crystal & symmetry & theory & calculated band gap [eV] & experiment \\
\hline
HgI$_{2}$ (mercuric iodide) & P$\bar{3}$m1 & hybrid DFT (HSE06) & 2.0 & HgI2 (tetragonal (red), P42/nmc): band gap = 2.1 eV (single crystal) \\
KNbF6 & Fm-3m & DD-r2SCANH with spin-orbit coupling & 12.6 & - \\
CaB$_{4}$O$_{7}$ (calcium tetraborate) & Pnma & an optimally tuned hybrid & 10.3 & - \\
KAgSe & P$\bar{6}$m2 & hybrid DFT (HSE06) & 0.9 & - \\
WC-type NbN & P-6m2 & MS2 & 0.0 & NbN (phase not stated): band gap = 0 eV (a metal, no gap) \\
tetragonal thallium indium diselenide & - & revTPSS & 0.6 & band gap = 1.18 eV (300 K, optical absorption edge) \\
Na$_{2}$FeAgAs$_{2}$ & P$\bar{4}$m2 & hybrid DFT (HSE06) & 0.5 & - \\
TlSnAs & P3m1 & DFT (r2SCAN) & 0.0 & - \\